Calculated properties

compound & symmetry & case & measured & functional & result \\
\hline
SrCaFe2As3P & Pm & double counting: fixed, bands: pbesol, kelvin: 600 & - & PBEsol+DMFT at 600 K with a fixed double counting & magnetic-ion share of the DMFT DOS at the gap edge where that share is smaller (0 if gapless or if a wide band sets the gap) 0.00 % \\
LiMoO₄Rb & Cc & substitutional nickel impurity at the lithium site (Ni(Li)), Δμ at the growth limit of lowest defect ΔH_f & - & r2SCAN with HSE06 band edges & E_f(q = +2, E_F = E_VBM) -3.42 eV; E_f(q = +1, E_F = E_VBM) -2.50 eV; E_f(q = 0, E_F = E_VBM) 1.20 eV; E_f(q = -1, E_F = E_VBM) 6.47 eV \\
Cu₂Ga₂S₃Se & R3m & - & - & DFT (r2SCAN) & density of states within about 0.2 eV of the Fermi energy 0.540 states/eV per atom \\
Pd2MnSn & Fm-3m & - & ordered moment 4.23 μB (for Mn, magnetic and neutron diffraction study) & PBE0 & spin magnetic moment of Mn 4.43 μ_B \\
Na3Bi & Fm-3m & - & Na3Bi (hexagonal, P63/mmc): density 3.7 g/cm³ (calculated density), formation enthalpy -45.5 kcal/mol, or -0.493 eV/atom (298 K) & r2SCAN+rVV10 & E_hull 10 meV per atom; cohesive energy of the solid 1.97 eV/atom; crystallographic density D_x 4.27 g cm⁻³; ΔH_f (incl. SOC) -0.472 eV/atom \\
Ga₂Pd₅Y & Immm & - & - & DFT (r2SCAN) & average volume of yttrium atoms by Bader partitioning 16.1 Å^3; average volume of palladium atoms by Bader partitioning 18.7 Å^3; average volume of gallium atoms by Bader partitioning 13.3 Å^3 \\
CsPo₂U & P6₃/mmc & - & - & r2SCAN+rVV10 & hole effective mass in the ab plane 1.6 mₑ \\
CuNb₃Se₆ & P6₃/mcm & - & - & DFT (r2SCAN) & interband imaginary permittivity ε″ at 0.5 eV 9.5; interband imaginary permittivity ε″ at 0.75 eV 4.0; interband imaginary permittivity ε″ at 1 eV 2.3; interband imaginary permittivity ε″ at 1.25 eV 2.3; interband imaginary permittivity ε″ at 1.5 eV 2.1; interband imaginary permittivity ε″ at 2 eV 7.1 \\
TiTa2B6 & P6/mmm & - & - & DFT (r2SCAN) & volume-normalised absorption cross-section of a small spherical particle in water over 400–700 nm 21 μm²/μm³; volume-normalised absorption cross-section of a small spherical particle in water over 700–1350 nm 3.9 μm²/μm³ \\
AgS₇Sc₅Se & R3m & - & - & N12 & formation energy from the elements -1.5 eV/atom \\
BrClS₂Sn₃ & Cm & - & - & DFT-PBEsol & conduction-band effective mass 0.25 mₑ \\
Mg₆O₈Sn & Fm-3m & free carriers (electrons) & - & r2SCAN + spin-orbit coupling & (S²σ/τ)_max at room temperature 2.5 ×10¹⁰ W/(m K² s); (S²σ/τ)_max at T = 600 K 6.9 ×10¹⁰ W/(m K² s); (S²σ/τ)_max at T = 900 K 12 ×10¹⁰ W/(m K² s) \\